When CsKAu2Cl8 (P-1) (2 + 2 superlattice) is calculated with DFT-PBEsol, the volume per atom is 29.6 Å³ per atom.
We ran MACE-MPA-0 (machine-learned potential) on Fe2Ru9Cu (P4/mmm) and found that its volume per atom is 13.4 Å³ per atom.
When Cu3Ga2Al (P4/mmm) is calculated with SCAN, the volume per atom is 13.1 Å³ per atom.
We ran PET-OMat-S (machine-learned potential) on Nb3W4Mo (P4/mmm) and found that its volume per atom is 16.8 Å³ per atom.
When Sr4CoSbO8 (Cmmm) is calculated with r2SCAN+U+rVV10, the volume per atom is 13.9 Å³ per atom.
When K3AlP2 (Ibam) (under biaxial strain of +0.8% in the (001) plane) is calculated with DFT (r2SCAN), the volume per atom is 29.3 Å³ per atom. Measurements on unstrained K3AlP2 (P-1) find a volume of 29.67 Å³/atom (diffraction).
We ran hybrid DFT (HSE06) on BaCu10MnSb4S13 (Fmm2) and found that its volume per atom is 20.8 Å³ per atom.
When Cr2InB2 (Cmmm) (+4.5% strain applied along the [010] axis) is calculated with hybrid DFT (HSE06), the volume per atom is 10.8 Å³ per atom.
When MgW2CoP4 (R-3m) is calculated with r2SCAN+rVV10, the volume per atom is 14.6 Å³ per atom.
We ran DFT-PBEsol on Ru2CoNi2Al5 (P4mm) and found that its volume per atom is 12.3 Å³ per atom.
When BaPt4In (F-43m) is calculated with DFT (r2SCAN), the volume per atom is 19.7 Å³ per atom.
When In2Bi2Se5 (P-3m1) is calculated with SevenNet-0+D3(BJ) (machine-learned potential), the volume per atom is 26.7 Å³ per atom.
When PdPb3P4 (I-42m) is calculated with DFT-PBEsol, the volume per atom is 26.2 Å³ per atom.
When Si5P6H14 (I213) is calculated with DFT (r2SCAN), the volume per atom is 73.8 Å³ per atom.
When SrO (Pm-3m) is calculated with PET-OMat-S (machine-learned potential), the volume per atom is 15.5 Å³ per atom. In the lab, SrO (Fm-3m) shows a volume of 14.99 Å³/atom (diffraction).
When C10H12AgN7O3 (P-1) is calculated with r2SCAN+rVV10, the volume per atom is 9.6 Å³ per atom.
When Nb3MoRu2 (Cmmm) is calculated with DFT (r2SCAN), the volume per atom is 16.0 Å³ per atom.
We ran DFT-PBEsol on ZrTa5Al3C3 (Cm) and found that its volume per atom is 14.5 Å³ per atom.
We ran DFT (r2SCAN) on Co3Ni3CuSi14 (R3) and found that its volume per atom is 12.8 Å³ per atom.
We ran DFT (r2SCAN) on ZnGa7 (Fm-3m) and found that its volume per atom is 17.4 Å³ per atom.
When MnFe2Al3 (Cmmm) (at a pressure of 2 GPa) is calculated with DFT-PBEsol, the volume per atom is 11.7 Å³ per atom.
We ran hybrid DFT (HSE06) on Ti3N2O3 (Cmcm) and found that its volume per atom is 11.3 Å³ per atom.
We ran r2SCAN+rVV10 on Ba3In2Sn3 (Cmcm) and found that its volume per atom is 35.4 Å³ per atom.
When Y2Co3 (Cmce) is calculated with DFT (r2SCAN), the volume per atom is 18.1 Å³ per atom.
We ran DFT (LDA) on Ta2WMoN4 (P3m1) and found that its volume per atom is 10.1 Å³ per atom.
We ran DFT (r2SCAN) on GdNi4P2 (P42/mnm) and found that its volume per atom is 12.9 Å³ per atom.
We ran DFT (r2SCAN) on Bi2InS4Cl (C2/m) and found that its volume per atom is 24.2 Å³ per atom.
When Mg24Zn4Ni3SnO32 (I4/mmm) is calculated with r2SCANh, the volume per atom is 9.5 Å³ per atom.
We ran MACE-MPA-0 (machine-learned potential) on Mg2AgAuS4 (Cmmm) and found that its volume per atom is 20.9 Å³ per atom.
When Pt3In (I4/mmm) (+1.6% strain applied along the [110] axis) is calculated with DFT-PBEsol, the volume per atom is 16.1 Å³ per atom. When unstrained Pt3In (Pm-3m) is measured, the volume is 15.86 Å³/atom (diffraction).
When Ba6Pt2Cu (C2/m) is calculated with r2SCAN+rVV10, the volume per atom is 44.9 Å³ per atom.
We ran PET-OMAD-S+D3(BJ) (machine-learned potential) on RbCu2VS4 (Ama2) and found that its volume per atom is 20.2 Å³ per atom. In the lab, RbCu2VS4 (Ama2) shows a volume of 22.71 Å³/atom (293 K, diffraction).